First-principles data

According to r2SCAN+rVV10, La4Bi2AsTe (space group P2/m) has an energy above hull of 31 meV/atom, a cohesive energy of 5.03 eV/atom, a states at Fermi level of 0.30 per eV per atom, an unenhanced Sommerfeld coefficient of 5.68 mJ/(mol K²), a density of 7.21 g/cm³ and a formation energy with spin-orbit coupling of -1.572 eV/atom.
At the a learned potential, harmonic, on a structure that the potential relaxed and DFT didn't level, Sr4CaAl9 (space group R-3m) (element: Al) shows a ratio of the lowest phonon gap's upper edge to its lower (1 if there is no gap) by a learned potential of 1.1, a zero-point energy by a learned potential of 31.8 meV per atom, a vibrational entropy at 298 K by a learned potential of 456 J/(mol K), a mean frequency of Al's vibrations by a learned potential of 202 cm⁻¹ and a root-mean-square displacement of Al along one axis at 298 K by a learned potential of 0.102 Å.
At the PBEsol+DMFT level, LuScNi2Ga4 (space group Amm2) shows an electronic heat capacity coefficient γ of 6.560 mJ/(mol K²).
According to r2SCAN+rVV10, amorphous Ge44Se12Si21Te23 (remark: a learned potential made the glass) has a vibrational entropy at 300 K of 4.37 k_B per atom and a zero-point energy of 32.9 meV/atom.
According to r2SCAN, Ba2RhSn2 (space group C2/m) has an energy above hull of 73 meV/atom, a cohesive energy of 3.88 eV/atom, a states at Fermi level of 0.50 per eV per atom, an unenhanced Sommerfeld coefficient of 5.85 mJ/(mol K²), a density of 6.38 g/cm³ and a formation energy with spin-orbit coupling of -0.672 eV/atom.
According to r2SCAN, Hf6PtBi (space group Pm-3) has an energy above hull of 91 meV/atom, a cohesive energy of 6.08 eV/atom, a states at Fermi level of 0.63 per eV per atom, an unenhanced Sommerfeld coefficient of 11.92 mJ/(mol K²), a density of 14.7 g/cm³ and a formation energy with spin-orbit coupling of -0.305 eV/atom.
When Fe2SiO4 (olivine, Pnma) is measured, the heat capacity is 133.4 J/(mol K) (298 K). According to r2SCAN+U, iron orthosilicate (Fe2SiO4) (space group R-3) has an isochoric heat capacity (50 K) of 11.9 J/(mol K), an isochoric heat capacity (100 K) of 45.5 J/(mol K), an isochoric heat capacity (200 K) of 97.3 J/(mol K), an isochoric heat capacity (298 K) of 125.3 J/(mol K), an isochoric heat capacity (600 K) of 158.2 J/(mol K) and an isochoric heat capacity (1000 K) of 168.0 J/(mol K).
At the PET-OMAD-S (machine-learned potential) level, NaNbSe2 (space group P63/mmc) shows an entropy at 298.15 K of 126.96 J/(mol K).
At the PBEsol+DMFT level, Cr2WMoN4(11-20) (space group P-6m2) (4.2 Å thick film) shows an electronic heat capacity coefficient γ of 20.168 mJ/(mol K²).
At the r2SCAN+rVV10 level, BSeF (space group R3m) shows an isochoric heat capacity (50 K) of 12.6 J/(mol K), an isochoric heat capacity (100 K) of 27.9 J/(mol K), an isochoric heat capacity (200 K) of 45.9 J/(mol K), an isochoric heat capacity (298 K) of 55.2 J/(mol K), an isochoric heat capacity (600 K) of 67.2 J/(mol K) and an isochoric heat capacity (1000 K) of 71.7 J/(mol K).
According to r2SCAN, ZrRh2Cu (space group Fm-3m) has an energy above hull of 75 meV/atom, a cohesive energy of 5.69 eV/atom, a states at Fermi level of 0.79 per eV per atom, an unenhanced Sommerfeld coefficient of 7.48 mJ/(mol K²) and a density of 9.97 g/cm³.
According to r2SCAN, Ir2Zn5 (space group C2/c) has an energy above hull of 54 meV/atom, a cohesive energy of 3.33 eV/atom, a states at Fermi level of 0.20 per eV per atom, an unenhanced Sommerfeld coefficient of 3.29 mJ/(mol K²), a density of 12.06 g/cm³ and a formation energy with spin-orbit coupling of -0.228 eV/atom.
At the r2SCAN level, Sr3PCl3 (space group Pm-3m) shows a lowest optical phonon at the zone centre (negative if imaginary) of 67.23 cm⁻¹, a mean linear thermal expansion coefficient at 300 K of 12.44 10⁻⁶/K, a mean Grüneisen parameter at 300 K of 1.089, a heat capacity at constant pressure at 300 K of 169.40 J/(mol K) and an entropy at 298.15 K of 273.28 J/(mol K).
According to PBEsol+DMFT, SnHfNb2S8 (space group P2/m) has an electronic heat capacity coefficient γ of 20.42 mJ/(mol K²).
According to r2SCAN, hafnium dodecaboride (HfB12) (space group Fm-3m) has an isochoric heat capacity (50 K) of 18 J/(mol K), an isochoric heat capacity (100 K) of 42 J/(mol K), an isochoric heat capacity (200 K) of 104 J/(mol K), an isochoric heat capacity (298 K) of 164 J/(mol K), an isochoric heat capacity (600 K) of 261 J/(mol K) and an isochoric heat capacity (1000 K) of 299 J/(mol K).
According to r2SCAN+rVV10, CsErSiS4 (space group P212121) has an isochoric heat capacity (50 K) of 51.8 J/(mol K), an isochoric heat capacity (100 K) of 95.9 J/(mol K), an isochoric heat capacity (200 K) of 137.2 J/(mol K), an isochoric heat capacity (298 K) of 154.0 J/(mol K), an isochoric heat capacity (600 K) of 168.7 J/(mol K) and an isochoric heat capacity (1000 K) of 172.2 J/(mol K).
According to r2SCAN, La5IrSn2 (space group Pbam) has an energy above hull of 0.0 meV/atom, a cohesive energy of 5.01 eV/atom, a states at Fermi level of 0.88 per eV per atom, an unenhanced Sommerfeld coefficient of 16.64 mJ/(mol K²), a density of 7.22 g/cm³ and a formation energy with spin-orbit coupling of -0.847 eV/atom.
At the PBEsol+DMFT level, Ru4LiGaGe2 (space group P4/mmm) shows an electronic heat capacity coefficient γ of 19.472 mJ/(mol K²).
At the r2SCAN level, Y3Ni4B4C3 (space group I4/mmm) shows a vibrational entropy (50 K) of 10 J/(mol K), a vibrational entropy (100 K) of 56 J/(mol K), a vibrational entropy (200 K) of 168 J/(mol K), a vibrational entropy (298 K) of 265 J/(mol K), a vibrational entropy (600 K) of 472 J/(mol K) and a vibrational entropy (1000 K) of 641 J/(mol K).
As measured, Ca3Cr2Si3O12 (Ia-3d) has a standard entropy of 320.8 J/(mol K) (298.15 K, heat capacity measured from 2 to 400 K). At the r2SCAN+U level, uvarovite (Ca3Cr2Si3O12) shows a vibrational entropy (50 K) of 6 J/(mol K), a vibrational entropy (100 K) of 42 J/(mol K), a vibrational entropy (200 K) of 160 J/(mol K), a vibrational entropy (298 K) of 278 J/(mol K), a vibrational entropy (600 K) of 556 J/(mol K) and a vibrational entropy (1000 K) of 792 J/(mol K).
At the r2SCAN level, Ti3Ni2IrGa3 (space group P-62m) shows an energy above hull of 72 meV/atom, a cohesive energy of 4.95 eV/atom, a states at Fermi level of 0.40 per eV per atom, an unenhanced Sommerfeld coefficient of 8.46 mJ/(mol K²), a density of 8.65 g/cm³ and a formation energy with spin-orbit coupling of -0.618 eV/atom.
At the r2SCAN+rVV10 level, K2NaGaAs2 (space group Ibam) shows an isochoric heat capacity (50 K) of 57.0 J/(mol K), an isochoric heat capacity (100 K) of 108.6 J/(mol K), an isochoric heat capacity (200 K) of 136.8 J/(mol K), an isochoric heat capacity (298 K) of 144.0 J/(mol K), an isochoric heat capacity (600 K) of 148.2 J/(mol K) and an isochoric heat capacity (1000 K) of 149.4 J/(mol K).
According to r2SCAN+rVV10, Li3LaTe3 (space group R-3) has a vibrational entropy (50 K) of 40.6 J/(mol K), a vibrational entropy (100 K) of 99.4 J/(mol K), a vibrational entropy (200 K) of 190.4 J/(mol K), a vibrational entropy (298 K) of 252.7 J/(mol K), a vibrational entropy (600 K) of 369.6 J/(mol K) and a vibrational entropy (1000 K) of 457.8 J/(mol K).
At the PBEsol+DMFT level, TiMoVCrC2 (space group P4mm) shows an electronic heat capacity coefficient γ of 7.914 mJ/(mol K²).
According to PBEsol+DMFT, Pd5Ni2 (space group I4/mmm) has an electronic heat capacity coefficient γ of 72.03 mJ/(mol K²).
According to r2SCAN, Ba2CuGa5 (space group Cmcm) has an energy above hull of 97 meV/atom, a cohesive energy of 3.16 eV/atom, a states at Fermi level of 0.39 per eV per atom, an unenhanced Sommerfeld coefficient of 7.36 mJ/(mol K²) and a density of 5.71 g/cm³.
At the r2SCAN level, FeZn2Ga (space group I4/mmm) shows an energy above hull of 64 meV/atom, a cohesive energy of 2.61 eV/atom, a states at Fermi level of 0.34 per eV per atom, an unenhanced Sommerfeld coefficient of 3.16 mJ/(mol K²) and a density of 8.02 g/cm³.
According to r2SCAN, Hf2Mn3Ir (space group R-3m) has an energy above hull of 0.0 meV/atom, a cohesive energy of 5.41 eV/atom, a states at Fermi level of 0.72 per eV per atom, an unenhanced Sommerfeld coefficient of 10.26 mJ/(mol K²), a density of 12.4 g/cm³ and a formation energy with spin-orbit coupling of -0.500 eV/atom.
According to r2SCAN, Gd2OsB6 (space group Pbam) has an energy above hull of 0.0 meV/atom, a cohesive energy of 6.57 eV/atom, a states at Fermi level of 0.05 per eV per atom, an unenhanced Sommerfeld coefficient of 1.17 mJ/(mol K²), a density of 9.60 g/cm³ and a formation energy with spin-orbit coupling of -0.642 eV/atom.
At the PBEsol+DMFT level, Sb2NiCS2 (space group Cm) shows an electronic heat capacity coefficient γ of 9.816 mJ/(mol K²).
According to r2SCAN, Sc2CoIrGa4 (space group Amm2) has an energy above hull of 51 meV/atom, a cohesive energy of 4.55 eV/atom, a states at Fermi level of 0.59 per eV per atom, an unenhanced Sommerfeld coefficient of 11.20 mJ/(mol K²), a density of 8.01 g/cm³ and a formation energy with spin-orbit coupling of -0.637 eV/atom.
At the PBEsol+DMFT level, RhPt5 (space group P4/mmm) shows an electronic heat capacity coefficient γ of 29.712 mJ/(mol K²).